formula & space group & case & measured & theory & remark & result \\
\hline
GeO2 & P42/nmc & - & GeO2 (phase not stated): density 4.28 g/cm³, cohesive energy 340.9 kcal/mol & r2SCAN+rVV10 & - & density ρ 5.43 g/cm^3; energy relative to competing phases 211 meV atom⁻¹; crystal binding energy relative to isolated atoms 4.95 eV atom⁻¹ \\
YAgS2 & R3m & - & - & r²SCAN & - & formation energy -1.53 eV atom⁻¹ \\
WSiGe(010) surface & Pmmn & d_slab = 4.0 Å & - & r²SCAN & - & work function φ 4.59 eV \\
CdCl2 & R-3m & 2D sheet, thickness 1 layer & - & PBE+D3(BJ) & - & cleaving energy 0.19 J m⁻² \\
LiIn2F7 & Cmme & - & - & r²SCAN & - & mean atomic volume 16.0 Å3/atom \\
K3Bi4Te8 & R-3m & - & - & r²SCAN & - & mean atomic volume 38.3 Å3/atom \\
ZrMnSn2 & Pmm2 & spins ferromagnetic & - & r²SCAN & - & magnetic moment 0.81 Bohr magnetons per atom \\
wurtzite ZnO & - & under biaxial strain of -1.6% in the (0001) plane & unstrained ZnO (wurtzite, P63mc): band gap 3.4 eV (300 K) & HSE06@PBE & - & calculated minimum direct band gap 2.567 eV \\
K2ZrF6 & C2/c & - & - & r2SCAN+rVV10 & - & ε(0) 7.6 \\
Li8Mn2Pt3RuO16 & P1 & - & - & r2SCAN+U & the magnetic order is undecided & largest atomic magnetic moment 2.64 μ_B; volume magnetization μ0M 0.31 T; ferromagnetic stabilization energy relative to the lowest competing magnetic order 0.0 meV per magnetic atom \\
MgZrN2 & R-3m & - & - & GGA-PBEsol & - & ε(0) 47.9 \\
TlWCl6 & Cm & - & - & r²SCAN & - & density ρ 4.17 g/cm^3; crystal binding energy relative to isolated atoms 3.35 eV atom⁻¹ \\
CuN2I & Pmma & - & - & r²SCAN & - & formation energy -0.07 eV atom⁻¹ \\
PClO3 & P21 & - & - & r2SCAN+rVV10 & - & density ρ 2.47 g/cm^3; energy relative to competing phases 128 meV atom⁻¹; crystal binding energy relative to isolated atoms 4.09 eV atom⁻¹ \\
CaWO4 & I41/a & - & bulk modulus 74 GPa (scheelite, powder, ADXRD in diamond-anvil cell) & GGA-PBEsol & - & bulk modulus 82 GPa \\
TiNbC2 & P4/mmm & 1/1 superlattice & - & r²SCAN & - & phonon contribution to the basal-plane electrical resistivity at room temperature 19.22 uOhm cm; phonon-induced electrical resistivity in the c direction at room temperature 17.16 uOhm cm; EPC constant λ 0.584; average distance an electron travels between collisions at room temperature 5.568 nm \\